DFT results

Formula & Symmetry & System & Functional & Remark & Result & experiment \\
\hline
MgCo2Ga2 & P4/mbm & - & DFT (r2SCAN) & - & permittivity at 633 nm (ε1) 0.12; permittivity at 633 nm (ε2) 23 & - \\
Al4PAs3 & Pmm2 & -3% uniaxial strain parallel to [001] & SOGGA11-X & - & theoretical band gap 3.61 eV & - \\
Ti2PdCu & P4/mmm & - & DFT (r2SCAN) & - & colour CIELAB (L*) 75; colour CIELAB (a*) 2; colour CIELAB (b*) 2; colour CIELAB (C*) 3 & - \\
mitrofanovite Pt3Te4 & - & Cd(Pt) (next to 3 Pt and 3 Te), 1 out of 12 & TM & - & density of states within about 0.4 eV of the Fermi level 0.350 states/eV per atom & - \\
Y6Pd2Zn & Immm & - & DFT (r2SCAN) & - & formation energy -0.49 eV/atom & - \\
Sc3BiN2 & P6_3/mmc & - & PET-OMat-S (machine-learned potential) & - & elastic constant C44 57.09 GPa; Poisson's ratio (Hill average) 0.251; longitudinal speed of sound in a polycrystal 5.671 km/s; transverse speed of sound in a polycrystal 3.270 km/s; elastic Debye temperature 431.3 K & - \\
Sr2Ag4BiSb3 & P-4m2 & - & r2SCAN+rVV10 & - & bulk modulus 60 GPa & - \\
MgZnHfO4 & Imma & - & DFT (r2SCAN) & - & cohesive energy with spin-orbit coupling 5.82 eV/atom & - \\
Ca2Ni3AlSi4 & P-4m2 & - & DFT (r2SCAN) & - & electrons per atom (filled shells, Ni 3d) 8.9; band centre from the Fermi level (filled shells, Ni 3d) -2.24 eV; electrons per atom (filled shells, Al 3p) 2.4; band centre from the Fermi level (filled shells, Al 3p) -4.39 eV; electrons per atom (filled shells, Si 3p) 3.3; band centre from the Fermi level (filled shells, Si 3p) -3.34 eV & - \\
V3Rh2Pt & P4/mmm & - & MACE-MPA-0 (machine-learned potential) & - & volume 13.9 Å³/atom & - \\
A15 Cr3Pt & - & under biaxial strain of +2.25% in the (111) plane & PET-OMat-S (machine-learned potential) & - & volume 13.6 Å³/atom & unstrained Cr3Pt (Pm-3n): volume = 13.08 Å³/atom (diffraction) \\
BaSrAs6 & Cm & - & r2SCAN + SOC & The undoped crystal's own electrons and holes change the coefficient by 10 μV/K or more up to 10²⁰ per cm³ at 300 K, up to 10²⁰ at 600 K and up to 10²⁰ at 900 K, and the second set's often at heavier doping and lower temperature too. Those values, of which some even have their sign reversed, hang on the overlap, and on giving electrons and holes the same relaxation time. r2SCAN can close a real gap. HSE06 gives these bands a gap of 0.03 eV & undoped conductivity over relaxation time (300 K) 17 ×10¹⁸ per Ω m s; undoped conductivity over relaxation time (600 K) 20 ×10¹⁸ per Ω m s; undoped conductivity over relaxation time (900 K) 25 ×10¹⁸ per Ω m s & - \\